First-principles data

Crystal; Symmetry; Functional; Result; experiment
Ni3Nb; P63/mmc; DFT-PBEsol; atomic volume 12 Å3/atom; Ni3Nb (Pmmn): volume = 12.44 Å³/atom (diffraction)
Bi2AgNaS4; R-3m; DFT-HSE06; calculated direct gap Eg^dir 2.08 eV; -